hybrid DFT (HSE06) run on Sc2Sn (space group #194) finished: calculated E_g = 0.0 eV
DFT (r2SCAN) run on Zr5Ge3Si (space group #193) finished: interband ε_2 at 0.5 eV = 41, interband ε_2 at 0.75 eV = 28, interband ε_2 at 1 eV = 26, interband ε_2 at 1.25 eV = 21, interband ε_2 at 1.5 eV = 20, interband ε_2 at 2 eV = 22
DFT (r2SCAN) run on Ca2Ga (space group Pnma) finished: bare plasma frequency ω_pl = 1.80 eV, RMS Fermi velocity = 2.15 ×10⁵ m/s, ρ_0λ product = 38.2 ×10⁻¹⁶ Ω m², lowest plasma frequency ω_p = 1.39 eV, Drude plasma energy (maximum over directions) = 2.10 eV, best-axis ρλ = 25.6 ×10⁻¹⁶ Ω m²
r²SCAN + SOC run on SrIn2CrF8 (space group #2) finished: m_orb(Cr) for M ∥ [1 −0.05 −0.42] = -0.032 μ_B
DFT (r2SCAN) run on Ni6GaGe (space group #225) finished: unscreened free-electron (Drude) plasma energy = 2.88 eV, lowest plasmon excitation energy = 18.06 eV, −ε_1/ε_2 at 633 nm = 0.47, solar absorptance at zero transmittance = 33 %, T_lum (film thickness 10 nm) = 19 %, average interband ε₂ between 800 and 2500 nm = 62
r²SCAN + SOC run on KLi2BO3 (space group #62), hole-type charge carriers (remark: The holes are so heavy that they may hop rather than move in bands, which the calculation assumes) finished: thermopower S with 1e+18 carriers/cm³ at 900 K = 835 μV K⁻¹, thermopower S with 1e+19 carriers/cm³ at 900 K = 636 μV K⁻¹, thermopower S with 1e+20 carriers/cm³ at 900 K = 438 μV K⁻¹, thermopower S with 1e+21 carriers/cm³ at 900 K = 236 μV K⁻¹
DFT (r2SCAN) run on Zr3Cu2Zn (space group #227) finished: unscreened free-electron (Drude) plasma energy = 2.33 eV, lowest plasmon excitation energy = 16.24 eV, −ε_1/ε_2 at 633 nm = 0.29, solar absorptance at zero transmittance = 36 %, T_lum (film thickness 10 nm) = 22 %, average interband ε₂ between 800 and 2500 nm = 53
DFT (r2SCAN) run on Ba2Ga2Ge (space group #12) finished: formation enthalpy = -0.6 eV atom⁻¹
DFT (r2SCAN) run on Sc2Fe3Si3 (space group #11) finished: calculated E_g = 0.0 eV
HSEsol run on ordered Mg0.25Zn0.75Te (space group #115) finished: calculated E_g = 2.2 eV [experiment: Mg0.25Zn0.75Te (alloy, F-43m): band gap 2.4 eV (UV-vis-NIR transmittance)]
r²SCAN+rVV10 run on CuAl2SbO6 (space group #1) finished: ρ = 5.51 g cm⁻³, E_compound − E_competing phases = 90 meV atom⁻¹, energy of cohesion = 5.42 eV atom⁻¹
r²SCAN+U run on SrVO(PO4) (space group #15) (remark: without LO-TO splitting) finished: highest-frequency Γ mode without LO–TO splitting = 1064 1/cm
DFT (r2SCAN) run on Er2CoSi2 (space group C2/m) finished: density of states at the Fermi energy = 0.40 per eV per atom
r²SCAN+rVV10 run on RbNaInCl3 (space group P21/m) finished: hole mass along the b-axis = 7.2 m₀, hole mass along an axis tilted 10° from [101] = 23 m₀
DFT (r2SCAN) run on LaCr4C4 (space group I4/m) finished: 5d orbital population per La atom (occupied states) = 2.1, 4f orbital population per La atom (occupied states) = 0.3, lanthanum 4f band centre (filled states only, Fermi level at zero) = -2.46 eV, 3d orbital population per Cr atom (occupied states) = 5.0, chromium 3d band centre (filled states only, Fermi level at zero) = -2.62 eV, 2p orbital population per C atom (occupied states) = 3.2
DFT (r2SCAN) run on Sr2Ca3Si7 (space group #189) finished: V/N = 23 Å³/atom